antifluorite Rb2S (Fm-3m): calculated and measured properties

Lattice constant a. Calculations give 7.723 Å with rev-vdW-DF2, 7.761 Å with r2SCANh, 7.782 Å with HSE06, 7.777 Å with PBE0, 7.708 Å with PBE+D3, 7.708 Å with vdW-DF-cx, 7.892 Å with B3LYP, 7.904 Å with BEEF-vdW, 7.773 Å with r2SCAN, 7.676 Å with PBEsol, 7.708 Å with r2SCAN+D3, 7.523 Å with LDA, 7.745 Å with r2SCAN+D4 and 7.833 Å with PBE. In the lab it is 7.64 Å (CaF2 type (C1)) and 7.65 Å.

Formation energy. Calculations give -1.276 eV/atom with PET-OMATPES (a learned potential that was trained on r2SCAN), at its own relaxed structure and not DFT's, -1.203 eV/atom with r2SCAN+D4, -1.213 eV/atom with r2SCAN, -1.092 eV/atom with HSE06, -1.207 eV/atom with B3LYP, -1.116 eV/atom with MS2, -1.219 eV/atom with PET-MAD (a learned potential that was trained on r2SCAN), at its own relaxed structure and not DFT's, -1.142 eV/atom with LDA, -1.113 eV/atom with PBE0, -1.032 eV/atom with PBEsol, -1.067 eV/atom with BEEF-vdW, with its ensemble's spread, -1.13 eV/atom with SevenNet-l3i5+D3(BJ) (machine-learned potential), -1.017 eV/atom with PBE and -1.24 eV/atom with LAK. In the lab it is -361.1 kJ/mol, or -1.248 eV/atom (formation enthalpy, cubic, 298 K), -361 kJ/mol, or -1.25 eV/atom (formation enthalpy, 298 K), -83.2 kcal/mol, or -1.2 eV/atom (formation enthalpy, 298 K) and -88 kcal/mol, or -1.27 eV/atom (formation enthalpy).

Cohesive energy. Calculations give 2.7 eV/atom with r2SCAN, 2.81 eV/atom with r2SCAN+rVV10, 2.55 eV/atom with PBE, 2.74 eV/atom with diffusion Monte Carlo, on the r2SCAN+rVV10 structure and 2.77 eV/atom with AFQMC, on the r2SCAN+rVV10 structure. Experiment gives 2.75 eV per atom (heats of formation).

Entropy at 300 K. Calculations give 143.4 J/(K mol Rb2S) with PET-OMAD-S (machine-learned potential), 145.3 J/(K mol Rb2S) with PBE and 141.4 J/(K mol Rb2S) with PBEsol. In the lab it is 134 J/(mol K) (standard entropy), 134 J/(mol K) (standard entropy, cubic, 298 K) and 32 cal/(mol K) (standard entropy, 298 K).

Volume. Calculations give 40.09 Å³/atom with PET-OMat (a learned potential that was trained on PBE), at its own relaxed structure and not DFT's, 39.28 Å³/atom with HSE06, 42.36 Å³/atom with revPBE, 35.49 Å³/atom with LDA, 39.82 Å³/atom with CHGNet 0.3.0 (machine-learned potential), 37.53 Å³/atom with HSEsol, 41.15 Å³/atom with BEEF-vdW, 37.85 Å³/atom with PBE+D2, 38.93 Å³/atom with revPBE+D3, 39.14 Å³/atom with r2SCAN, 38.71 Å³/atom with r2SCAN+D4, 37.65 Å³/atom with PBEsol, 40.14 Å³/atom with SevenNet-0 (machine-learned potential) and 40.1 Å³/atom with PET-OMat-S (machine-learned potential). Measurements give 37.31 Å³/atom (diffraction).

Density. Calculations give 2.99 g/cm³ with HSEsol, 2.95 g/cm³ with r2SCAN+rVV10, 2.86 g/cm³ with HSE06, 2.808 g/cm³ with PBE, 2.978 g/cm³ with PBEsol and 2.87 g/cm³ with r2SCAN. Measurements give 2.91 g/cm³ (293 K).